Simulation summary

| Compound | Space group | Theory | Result | experiment |
|---|---|---|---|---|
| SrTiO3 | P4mm | r²SCAN | electron mass (in the ab plane) 0.47 m_e; electron mass (along c) 5.6 m_e | SrTiO3 (Pm-3m): electron mass = 1.8 mₑ (roughly, a density-of-states mass, at light doping, below 9 K, from the electronic specific heat, on Nb-doped single crystals); SrTiO3 (phase not stated): electron mass = 5 m_e (1.4e+20 carriers per cm³, 0.3 to 4 K, density-of-states, all ellipsoids, n-type, electronic heat capacity) |
| rhombohedral Li3Fe2(PO4)3 | - | r2SCAN+U | electron mass (in the ab plane) 48 m_e | - |
| Ba2Ac2Mn4O11 | Cmmm | r2SCAN+U | electron mass (along c) 0.24 m_e; electron mass (along a) 2.3 m_e | - |
| Ce2ZrS5 | Pnma | r²SCAN | electron mass (along b) 0.81 m_e; electron mass (along c) 1.5 m_e; electron mass (along a) 2.1 m_e | - |
| CaSb2O4 | P42/mbc | r²SCAN | electron mass (in the ab plane) 0.87 m_e; electron mass (along c) 1.2 m_e | - |
| Cs2GdScSe4 | P-3m1 | r2SCAN+rVV10 | electron mass (in the ab plane) 0.64 m_e; electron mass (along c) 0.89 m_e | - |
| K3Pu2SbTe6 | C2/m | r2SCAN+rVV10 | electron mass (along b) 8.0 m_e; electron mass (along a) 23 m_e | - |
| Na2LiBi | P63/mmc | r2SCAN+rVV10 | electron mass (in the ab plane) 0.087 m_e; electron mass (along c) 0.096 m_e | - |
| YCoF5 | C2/c | r2SCAN+U | electron mass (along a) 43 m_e | - |
| Cs2HfTe3 | Cmcm | r2SCAN+rVV10 | electron mass (along c) 0.17 m_e; electron mass (along a) 4.5 m_e; electron mass (along b) 28 m_e | - |
| CaMgSe2 | P4/mmm | r²SCAN | electron mass (in the ab plane) 0.34 m_e; electron mass (along c) 0.26 m_e | - |
| NaSn2VBr8 | P2/m | r2SCAN+U+rVV10 | electron mass (along c) 1.7 m_e | - |
| Cd2MnTe3 | P3m1 | r2SCAN+rVV10 | electron mass (in the ab plane) 0.15 m_e; electron mass (along c) 0.23 m_e | - |
| Ca(OH)Cl·4H2O | P-1 | r2SCAN+rVV10 | electron mass (at 20° from [101]) 0.47 m_e; electron mass (at 6° from [10−1]) 0.50 m_e; electron mass (at 7° from the normal to the ac plane) 0.58 m_e | - |
| C3H6KO7P | P212121 | r2SCAN+rVV10 | electron mass (along b) 20 m_e; electron mass (along c) 21 m_e | - |
| ZnCrO4 | C2/m | r²SCAN | electron mass (at 21° from [10−1]) 2.9 m_e; electron mass (along b) 3.1 m_e; electron mass (along [101]) 14 m_e | - |
| YNpBr6 | C2 | r2SCAN+rVV10 | electron mass (along a) 11 m_e | - |
| RbCu2HfCl8 | P-1 | r2SCAN+rVV10 | electron mass (at 2° from b) 5.8 m_e; electron mass (at 12° from [10−1]) 42 m_e | - |
| Fe6Ti4O15 | P-1 | r2SCAN+U | electron mass (along a) 5.0 m_e | - |
| Na5BrCl4 | R-3m | r²SCAN | electron mass (in the ab plane) 0.40 m_e; electron mass (along c) 0.39 m_e | - |
| C8H8Ag2CoN6O11 | P-1 | r2SCAN+rVV10 | electron mass (along a) 36 m_e | - |
| Li6Nb2O7 | P-1 | r²SCAN | electron mass (at 25° from c) 0.72 m_e; electron mass (at 39° from the normal to the ac plane) 1.3 m_e; electron mass (at 28° from a) 1.6 m_e | - |
| NaOsH2Cl8 | C2/m | r2SCAN+rVV10 | electron mass (along b) 1.9 m_e; electron mass (along a) 9.7 m_e | - |
| BiPaSe4 | P2/m | r2SCAN+rVV10 | electron mass (along c) 2.1 m_e; electron mass (along b) 2.2 m_e | - |